Simulation summary

* Pd₅YAs in P4/mmm: DFT (r2SCAN) λ 0.21, share of the total EPC constant due to the three lowest-frequency phonon branches 35 %, superconducting transition temperature 0.00 K, anisotropic superconducting transition temperature 0.00 K, electronic heat capacity coefficient renormalised by electron-phonon coupling 5.8 mJ/(K² mol of formula units), N_↑(EF) + N_↓(EF) 0.29 per eV per atom
* FeLi₄TeO₆ in C2: r2SCAN+U effective mass of holes at 15° to the a-axis 5.3 m_0, hole eff. mass (15° from ab-plane normal) 10 m_0, mh* along b 48 m_0
* barium metaniobate (BaNb₂O₆) in C2/m, -1.6% uniaxial deformation along [001]: hybrid DFT (HSE06) lowest zone-center optical phonon frequency (negative if imaginary) 83.50 cm⁻¹
* bixbyite-type aluminum(III) oxide: DFT (r2SCAN) (remark: without LO-TO splitting) ω_max(Γ) 824 cm⁻¹ [measured: Al2O3 (corundum, R-3c): highest zone-centre phonon 751 cm⁻¹ (ceramic, Raman backscattering)]
* GaAs0.9375P0.0625/Ge on GaAs(110): HSE06+SOC valence band step from Ge to GaAs₀.₉₃₇₅P₀.₀₆₂₅ -0.604 eV, calculated energy gap of GaAs₀.₉₃₇₅P₀.₀₆₂₅ 1.349 eV, calculated energy gap of Ge 0.711 eV
* NpRb₃F₆ in C2: DFT (r2SCAN) E above hull 53 meV per atom, E_coh per atom 4.57 eV per atom, mass per unit volume 4.55 g/cm^3, formation energy with SOC -3.356 eV per atom
* CuInTeS in R3m, electrons: HSE06+SOC thermoelectric power (TEP) at 300 K with doping of 1e+18 per cubic centimetre -23 μV/K, thermoelectric power (TEP) at 300 K with doping of 1e+19 per cubic centimetre -23 μV/K, thermoelectric power (TEP) at 300 K with doping of 1e+20 per cubic centimetre -21 μV/K, thermoelectric power (TEP) at 300 K with doping of 1e+21 per cubic centimetre -18 μV/K
* SrCsH₂F in P4/mmm, under 1.5 GPa pressure: DFT-PBEsol lowest zone-center optical phonon frequency (negative if imaginary) 43.31 cm⁻¹, average ε∞ 3.123, long-wavelength index of refraction (isotropic average) 1.767, birefringence (ne − no) -0.009
* Ba5Sn2O9 in C2: DFT (r2SCAN) bulk modulus B0 99 GPa
* Si2N2O in Cmc21, N on O's site next to N on O's site: hybrid DFT (HSE06) metastable transition level ε(0/−1) measured from the VBM 2.75 eV, metastable transition level ε(0/−1) measured down from the CBM 3.85 eV, metastable transition level ε(−1/−2) measured from the VBM 2.69 eV, metastable transition level ε(−1/−2) measured down from the CBM 3.92 eV
* dineodymium trisulfide (Nd₂S₃) in Pnma, at 300 kelvin: DFT (r2SCAN) median vg of heat-carrying phonons along the direction of lowest κ 1.9 km s⁻¹, median relaxation time of heat-carrying phonons along the lowest-κ direction 11 ps
* SrFe4O7 in P-31m: r2SCAN+U net magnetization 0.00 μB/atom
* Cu₃AgF₆ in C2/m: r2SCAN+U net magnetization 0.00 μB/atom
* Sn₃Ir₂NiScLa₂ in Amm2: DFT (r2SCAN) Fermi-level DOS including spin-orbit effects 0.46 per eV per atom
* In₂Mg₃O₆ in R3m, Pb-on-In substitution (5-fold site), substituted fraction x = 1/6: B3LYP (remark: doubtful: the cells may differ in a second way, such as a distortion that only some of them made, so their differences needn't come from the stated change) calculated max. energy gap near EF 1.523 eV, net magnetic moment of the simulation cell (spin only) 0.500 μB, largest atomic spin magnetic moment 0.109 μB
* AcCr(PO4)2 in P-3: r2SCAN+U modulus of the Cr atomic spin moment with SO coupling 2.43 μB, net spin magnetisation including spin-orbit coupling 3.00 μB per formula unit
* MgMnB14 in Imma: DFT (r2SCAN) Néel temperature TN 190 K, T_MFA 713 K, Curie–Weiss θ -1120 K, magnon bandwidth 81 meV, maximum spin-wave velocity 39 km s⁻¹, magnon velocity (minimum) 9.0 km s⁻¹
* Nb₂HfN in P4/nmm: PET-OMAD-S (machine-learned potential) VRH shear modulus G 56.03 GPa, E_VRH 152.4 GPa, elastic stiffness c11 267.4 GPa, elastic stiffness c12 146.1 GPa, elastic stiffness c13 137.9 GPa, elastic stiffness c33 254.8 GPa
* chalcopyrite copper gallium ditelluride in I4̄2d, Ga monovacancy, at the defect's most favorable μ limit: r2SCAN+rVV10 with HSE06 band edges (remark: further charges may be stable) formation energy in the 0 charge state with the Fermi level at the valence band maximum 1.83 eV, formation energy in the -1 charge state with the Fermi level at the valence band maximum 1.85 eV, formation energy in the -2 charge state with the Fermi level at the valence band maximum 2.16 eV, formation energy in the -3 charge state with the Fermi level at the valence band maximum 2.79 eV
* Ti₇Fe₉O₂₄ in P1: r2SCAN+U 24 component of the elastic stiffness tensor in Voigt notation -8.4 GPa, 25 component of the elastic stiffness tensor in Voigt notation -3.5 GPa, 26 component of the elastic stiffness tensor in Voigt notation 13.5 GPa, 34 component of the elastic stiffness tensor in Voigt notation -24.6 GPa, 35 component of the elastic stiffness tensor in Voigt notation 8.3 GPa, 36 component of the elastic stiffness tensor in Voigt notation 2.5 GPa
* MnTl₂LiI₆ in P1̄: r2SCAN+U+rVV10 site-projected magnetic moment of Mn 4.39 μB
* CrTiSb in Pnma, fixed ZrCrSb cell: DFT (r2SCAN) (remark: doubtful) DOS within ~0.4 eV of EF 0.639 states/eV per atom, largest atomic spin magnetic moment 3.571 μB
* CuMgCsSe₂ in Cmme: HLE16 electron band mass 0.40 m_0
* Y₂CSe in R3m: r2SCAN shifted to the HSE06 gap refractive index n (λ → ∞) 3.27, high-frequency relative permittivity 10.7, index of refraction n for 589 nm light 3.30, Δn (long-wavelength limit) 0.070, birefringence at 589 nm 0.529, direct-transition absorption onset at α = 1 × 10⁴ cm⁻¹ 1.09 eV
* Mg2Rh4Pt2B in I4/mmm: DFT (r2SCAN) PDOS(EF) of rhodium 4d orbitals per eV per atom of Rh 0.95, PDOS(EF) of platinum 5d orbitals per eV per atom of Pt 0.55, PDOS(EF) of boron 2p orbitals per eV per atom of B 0.28
* LaCa₂NaO₄ in P2/m: DFT (r2SCAN) magnitude of e²qQ/h at the La site 64.3 MHz, highest La NQR frequency 13.8 MHz
* CaC2O4 in Pmna, self-trapped hole: DFT (r2SCAN) trapping energy 1.29 eV, energy level above the valence band maximum 3.25 eV, lattice distortion energy 1.96 eV
* amorphous C92H8 at 3.156 g/cm³: r2SCAN+rVV10 (remark: a learned potential made the glass; the glass is under strong stress) harmonic phonon specific heat at 500 K 1.22 J/(g K), harmonic phonon specific heat at 600 K 1.43 J/(g K)
* PtCoB in Fdd2: DFT (r2SCAN) free-carrier plasma frequency 2.91 eV, Fermi-surface rms average of vF 2.60 ×10⁵ m/s, ρ·λ 18.5 ×10⁻¹⁶ Ω m², lowest Drude plasma frequency 2.86 eV, largest principal plasma frequency 2.99 eV, electrical resistivity times electron mean free path (ρ·λ) for transport along the best axis 16.7 ×10⁻¹⁶ Ω m²
* C₁₅H₁₂ClN₃O in P1̄: r2SCAN+rVV10 main component Vzz of the EFG tensor at O -18.2 ×10²¹ V/m², EFG asymmetry parameter η at the O site 0.31, magnitude of e²qQ/h at the O site 11.3 MHz, highest O NQR frequency 3.32 MHz, main component Vzz of the EFG tensor at Cl 34.5 ×10²¹ V/m², EFG asymmetry parameter η at the Cl site 0.11
* GaAu₅Pd₂ in Pbam: DFT (r2SCAN) calculated bandgap energy 0.00 eV
* 2H-tungsten(IV) selenide, +0.75% (0001) biaxial strain: GFN1-xTB (tight binding) (remark: without LO-TO splitting) ω_max(Γ) 308 cm⁻¹ [measured: unstrained WSe2 (P63/mmc): highest zone-centre phonon 310 cm⁻¹ (resonant Raman scattering)]